{"formula": "Ag3SbO4", "sg": "P4_122", "case": "valence-band holes", "xc": "r2SCAN+SOC", "remark": "The undoped crystal's own electrons and holes change the coefficient by 10 μV/K or more up to 10¹⁹ per cm³ at 300 K, up to 10²⁰ at 600 K and up to 10²¹ at 900 K, and the second set's often at heavier doping and lower temperature too. Those values, of which some even have their sign reversed, hang on the gap, and on giving electrons and holes the same relaxation time. r2SCAN usually makes a gap too narrow. HSE06 gives these bands a gap of 1.04 eV", "S at carrier concentration 1e+18 cm⁻³ and T = 300 K [μV K⁻¹]": 74, "S at carrier concentration 1e+19 cm⁻³ and T = 300 K [μV K⁻¹]": 464, "S at carrier concentration 1e+20 cm⁻³ and T = 300 K [μV K⁻¹]": 287, "S at carrier concentration 1e+21 cm⁻³ and T = 300 K [μV K⁻¹]": 121}
{"formula": "Ta3CoB5", "sg": "P-62c", "xc": "r2SCAN meta-GGA", "bulk modulus [GPa]": 306}
{"formula": "Sn2Si5C4Ge3", "sg": "R3m", "xc": "r2SCAN+rVV10", "V/N [A^3/atom]": 16.5}
{"formula": "LiMg2Al2PTe4", "sg": "P2_1", "case": "neutral Mg vacancy defect (Vac_Mg)", "xc": "r2SCAN meta-GGA", "change in net spin moment caused by a single vacancy [Bohr magnetons]": 2}
{"formula": "TlBr", "sg": "Cmcm", "xc": "r2SCAN+rVV10", "first moment of the normalized thallium partial phonon density of states [1/cm]": 43, "first moment of the normalized bromine partial phonon density of states [1/cm]": 75}
{"formula": "Fr2KYI6", "sg": "Fm-3m", "xc": "r2SCAN+rVV10", "formation energy per atom [eV atom⁻¹]": -1.69}
{"formula": "Na3BiO3", "sg": "I-43m", "case": "holes", "xc": "r2SCAN+SOC", "remark": "The holes are so heavy that they may hop rather than move in bands, which the calculation assumes", "peak relaxation-time-normalized power factor at room temperature [×10¹⁰ W/(m K² s)]": 9.4, "peak relaxation-time-normalized power factor at 600 K [×10¹⁰ W/(m K² s)]": 9.2, "peak relaxation-time-normalized power factor at 900 K [×10¹⁰ W/(m K² s)]": 7.8}
{"formula": "SrCoN", "sg": "P4_2/mmc", "xc": "r2SCAN meta-GGA", "optical reflectivity R at 450 nm [%]": 42, "optical reflectivity R at 550 nm [%]": 46, "optical reflectivity R at 633 nm [%]": 40, "optical reflectivity R at 650 nm [%]": 38}
{"formula": "CsFe3(SeO3)2F6", "sg": "P-3m1", "case": "(11-22) surface, ending in O over half a plane of F, O, half a plane of Se, Fe, half a plane of F, F, O, O, CsFe and O, from the bulk band edges", "xc": "r2SCAN+U", "surface electron affinity (EA) [eV]": 5.14}
{"formula": "Cs6Rb2HfSnO8", "sg": "Pc", "xc": "r2SCAN meta-GGA", "V/N [A^3/atom]": 25.4}
{"formula": "amorphous 54ZrO2·35SiO2·11HfO2", "xc": "r2SCAN+rVV10", "remark": "a learned potential made the glass", "mass density (ρ) [g/cm³]": 4.85}
{"formula": "C7H4N2F2", "sg": "P-1", "xc": "r2SCAN+rVV10", "V/N [A^3/atom]": 10.4, "lab value": "volume = 11.32 Å³/atom (150 K, diffraction)"}
{"formula": "HfO2", "sg": "Pmn21", "case": "at 300 K", "xc": "r2SCAN meta-GGA", "κ_lat (a axis) [W m-1 K-1]": 15, "lattice thermal conductivity along [010] [W m-1 K-1]": 10, "lattice thermal conductivity along the c axis [W m-1 K-1]": 15, "lab value": "HfO2 (phase not stated): thermal conductivity = 1.7 W/(m K), thermal conductivity = 1.14 W/(m K) (298 to 698 K)"}
{"formula": "ScNbF7", "sg": "Cmmm", "xc": "r2SCAN+rVV10", "V/N [A^3/atom]": 15.6}
{"formula": "stannite-type Cu2CdSnTe4(001) on top of cubic ScNiSb(100)", "xc": "r2SCAN+rVV10 with HSE06 band edges", "ΔE_v (Cu2CdSnTe4 relative to ScNiSb) [eV]": -0.445, "ΔE_c (Cu2CdSnTe4 relative to ScNiSb) [eV]": -0.293}
{"formula": "La2NiPt3Ge4", "sg": "P-4m2", "xc": "r2SCAN meta-GGA", "imaginary dielectric function ε_2 (interband only) at 3 eV": 8.6, "imaginary dielectric function ε_2 (interband only) at 5 eV": 7.8}
{"formula": "I4/mmm MoSi2(101) on Fm-3m CrN(100)", "xc": "r2SCAN+rVV10", "remark": "this method failed a lab check: work of separation", "ideal work of separation (W_sep) [J m-2]": 2.13}
{"formula": "CuAsS", "sg": "P-3m1", "case": "-2.4% biaxial strain in the (10-10) plane, other dimensions held", "xc": "r2SCAN meta-GGA", "calculated band gap [eV]": 0.00}
{"formula": "TiPd3", "sg": "P6_3/mmc", "xc": "DFT (PBEsol)", "bulk resistivity times mean free path, ρ_0λ [10⁻¹⁶ Ω m²]": 28.5, "best-axis resistivity scaling figure of merit ρ_0 × λ [10⁻¹⁶ Ω m²]": 17.9, "(ρλ)_max (worst axis) [10⁻¹⁶ Ω m²]": 40.5, "charge-current spin polarization P_j (majority spin positive) [%]": 0.00}
{"formula": "K3Tl3NiBr8", "sg": "R-3m", "xc": "r2SCAN+U+rVV10", "distance to the convex hull [meV atom⁻¹]": 57, "calculated density [g/cm³]": 4.38, "energy of formation including the spin-orbit interaction [eV atom⁻¹]": -1.213}
{"formula": "MgZr7", "sg": "Fm-3m", "xc": "r2SCAN meta-GGA", "optical absorption per unit volume of a small spherical particle in water between 400 and 700 nm [μm²/μm³]": 16, "optical absorption per unit volume of a small spherical particle in water between 700 and 1350 nm [μm²/μm³]": 4.4}
{"formula": "Y2ZnSi3", "sg": "Imm2", "xc": "r2SCAN meta-GGA", "optical absorption per unit volume of a small spherical particle in water between 400 and 700 nm [μm²/μm³]": 15, "optical absorption per unit volume of a small spherical particle in water between 700 and 1350 nm [μm²/μm³]": 4.5}
{"formula": "MgZnO2", "sg": "I-42d", "xc": "HSE06+BSE", "n(589 nm) with excitonic effects": 1.930}
{"formula": "FeCoPd2", "sg": "Pmmm", "xc": "SevenNet-l3i5 (machine-learned potential)", "bulk modulus [GPa]": 185}
{"formula": "HoRh3Si7", "sg": "R-3c", "xc": "r2SCAN+rVV10", "remark": "4f moments left out", "magnetic moment [μB/atom]": 0.00}
{"formula": "CaAl2Si2-type BaCd2As2", "sg": "P-3m1", "xc": "r2SCAN+rVV10 shifted to the HSE06 gap", "static index of refraction (electronic only)": 3.37, "optical dielectric constant": 11.3, "refractive index at 589 nm": 4.00, "optical anisotropy Δn in the long-wavelength limit": 0.142, "birefringence Δn at 589 nm": 0.108, "direct absorption onset at α = 1 μm⁻¹ [eV]": 1.04}
{"formula": "Cd2BeO3", "sg": "Cmc2_1", "case": "Li substituting for Cd (Li_Cd)", "xc": "HSE06 hybrid DFT", "remark": "further charges may be stable", "(+/-) charge transition level above the VBM [eV]": 0.49, "(+/-) charge transition level below the CBM [eV]": 1.65}
{"formula": "AgMg2AlSe4", "sg": "I-42m", "case": "Al vacancy defect (Vac_Al), growth conditions most conducive to defect formation", "xc": "r2SCAN+rVV10 with HSE06 band edges", "remark": "further charges may be stable", "energy of defect formation with the Fermi level at the gap centre [eV]": 2.67}
{"formula": "CuF2·2H2O", "sg": "C2/m", "xc": "r2SCAN+rVV10", "m_e* along b [m0]": 15, "electron mass 30° off the ab-plane normal [m0]": 24}
{"formula": "LaNbS4", "sg": "I4/mcm", "xc": "r2SCAN+rVV10", "calculated density [g/cm³]": 3.37, "E_compound − E_competing phases [meV atom⁻¹]": 237, "cohesion energy [eV atom⁻¹]": 5.35}
{"formula": "LaFe3Al2", "sg": "P6/mmm", "xc": "r2SCAN meta-GGA", "shear elastic modulus [GPa]": 59.2, "modulus of elasticity [GPa]": 147, "lateral contraction ratio ν": 0.24, "calculated density [g/cm³]": 5.94, "incompressibility K [GPa]": 94.6, "A^U": 0.11}
{"formula": "Cs2Ag2ZrTe4", "sg": "C222", "xc": "r2SCAN+rVV10 and r2SCAN", "maximum longitudinal piezoelectric coefficient e_33* [C/m2]": 0.05, "largest longitudinal piezoelectric modulus d [pC/N]": 1.9, "maximum shear piezoelectric charge constant [pC/N]": 6.4, "absolute hydrostatic piezoelectric constant d_h [pC/N]": 0.0, "longitudinal piezoelectric g constant maximised over direction [mV m/N]": 25.7, "maximum thickness-mode electromechanical coupling coefficient k_t² [%]": 0.1}